Simulation summary

Crystal, Symmetry, Case, Theory, Remark, Result, experiment
Pb2CdCl6, #162, -, PBEsol, -, hole mass (harmonic mean over directions) 0.727 m_e; shear modulus (Hill average) 10.99 GPa; Young's modulus (Hill average) 30.09 GPa; elastic constant C11 52.88 GPa; elastic constant C12 33.96 GPa; elastic constant C13 32.96 GPa, -
Zr3Sb, Pm-3n, -, isotropic Eliashberg theory in PBEsol, -, superconducting temperature by isotropic Eliashberg theory 11.6 K, -
wurtzite zinc telluride, #186, at 4.5 GPa, LDA, -, mean electron mass 0.19 m_e, "ZnTe (phase not stated) at ambient pressure: electron mass 0.122 m_e (3.5 K, cyclotron resonance)"
defect chalcopyrite Al2CdTe4, #82, -, r²SCAN, -, net moment 0.00 μB/atom, -
Mn2Mo3TiB4, #38, -, r²SCAN, -, largest atomic moment 2.64 μB; magnetisation 0.00 T; size of the spin polarisation at Fermi level 0.0 %; lead of parallel spins over the best other order -5 meV per magnetic atom, -
Ag2OsSc2, #139, -, PBEsol, -, net moment 0.00 μB/atom, -
Cu2AgNi, #139, -, r²SCAN, -, energy of formation 0.16 eV/atom, -
ScWN3, R3c, -, HSE06, -, theoretical least direct gap 2.51 eV, -
Co2FeP, #82, -, r²SCAN, -, largest atomic moment 2.93 μB; magnetisation 1.28 T; size of the spin polarisation at Fermi level 32 %; lead of parallel spins over the best other order 41 meV per magnetic atom, -
CuLuS2, #62, -, HSE06, -, theoretical band gap 2.79 eV, -
TiLi4S3Br2, #44, -, r²SCAN, -, density 3.05 g/cm³; energy above competing phases 36 meV/atom; cohesive energy 3.84 eV/atom, -
PoCl4, I41/amd, -, time-dependent LDA, -, main peak of electron energy loss by TDDFT 21.2 eV, -
Al3GaIn2N6, #156, at 2.5 GPa, HSE06@PBE, -, theoretical smallest direct gap 2.153 eV, -
CuKS, #62, -, PBE, -, energy of formation -0.77 eV/atom, -
GaSc2N3, #71, -, r²SCAN, doubtful: it includes the strain energy of another functional's geometry, energy of formation -1.49 eV/atom, -
CuHf, #221, -, r²SCAN, -, density 12.07 g/cm³; cohesive energy 5.27 eV/atom; states at Fermi level 0.66 per eV per atom, -
BiBaCl, #139, -, r²SCAN+rVV10, -, density 6.42 g/cm³; cohesive energy 3.94 eV/atom; states at Fermi level 0.074 per eV per atom, -
AlCuAg2, #119, -, PET-MAD-S 1.6 (machine-learned potential), -, lowest optical phonon at the zone centre (negative if imaginary) 105.8 cm⁻¹, -
LaSCl, R-3m, -, r²SCAN+rVV10, -, density 4.27 g/cm³; cohesive energy 5.54 eV/atom, "LaSCl (orthorhombic, α-CeSI type, Pbca): density 4.16 g/cm³ (X-ray density, X-ray powder diffraction)"
BeSiO3, #39, -, "G₀W₀@r²SCAN, before the exciton", -, "theoretical band gap by G0W0, before the exciton 9.28 eV", -
NaOH, P21/c, -, r²SCAN+rVV10, -, volume 9.7 Å³/atom, NaOH (P21/m): volume 10.98 Å³/atom (diffraction)
WTaNaS4, #51, -, r²SCAN, -, density 6.31 g/cm³; cohesive energy 5.33 eV/atom, -
NaSrAlWO6, F-43m, -, r²SCAN+rVV10, -, net moment 0.00 μB/atom, -
beryllium telluride, #216, -, HSE06@PBE, -, theoretical smallest direct gap 4.438 eV, smallest direct gap 4.2 eV